Calculated properties

We ran DFT (PBEsol) on BiHgOS [No. 5] and found that its volume is 20.8 Å³ per atom. When Fe$_{2}$Sb$_{3}$ [No. 167] ((0001) plane strained biaxially by +1.5%) is calculated with rVV10 (remark: doubtful), the volume is 20.5 Å³ per atom. We ran r2SCAN meta-GGA on Pt$_{2}$LaLiO$_{6}$ [No. 31] and found that its volume is 11.7 Å³ per atom. When VMo$_{2}$Si$_{2}$ [No. 127] is calculated with SCAN+rVV10, the volume is 13.7 Å³ per atom. We ran SCAN+rVV10 on SnCa$_{2}$SrO [No. 123] and found that its volume is 23.8 Å³ per atom. We ran PET-OMat-S (machine-learned potential) on aluminum monosulfide [No. 58] and found that its volume is 23.7 Å³ per atom. We ran PET-OMat-S (machine-learned potential) on HfTi3Mo2Pt2 [I4mm] (+1.2% biaxial strain in the (110) plane) and found that its volume is 16.6 Å³ per atom. In the lab, IrGa2 (Cmcm) shows a volume of 15.32 Å³/atom (diffraction). We ran DFT-LDA on IrGa2 [Fm-3m] and found that its volume is 16.4 Å³ per atom. We ran r2SCAN meta-GGA on Pt$_{3}$CaP$_{2}$F$_{2}$ [No. 12] and found that its volume is 17.3 Å³ per atom. When BiCuSr [No. 194] is calculated with r2SCAN meta-GGA, the volume is 27.7 Å³ per atom. We ran r2SCAN meta-GGA on BiSn$_{5}$ [No. 191] and found that its volume is 28.8 Å³ per atom. We ran r2SCAN meta-GGA on Pt$_{2}$Pd$_{3}$Mn$_{3}$ [No. 65] and found that its volume is 14.8 Å³ per atom. We ran vdW-DF3-opt1 on InGa2AlSb4 [R3m] and found that its volume is 30.3 Å³ per atom. We ran rev-vdW-DF2 on Hf3Ti2Se9Te [P3m1] (at 4.5 GPa) and found that its volume is 21.8 Å³ per atom. When C$_{4}$H$_{20}$Cl$_{6}$Ir$_{2}$O$_{6}$ [No. 2] ((001) plane strained biaxially by -1.6%) is calculated with r2SCAN+D3(BJ)-ATM, the volume is 10.9 Å³ per atom. We ran MACE-MPA-0 (machine-learned potential) on In4GaP3As2 [R3m] and found that its volume is 26.7 Å³ per atom.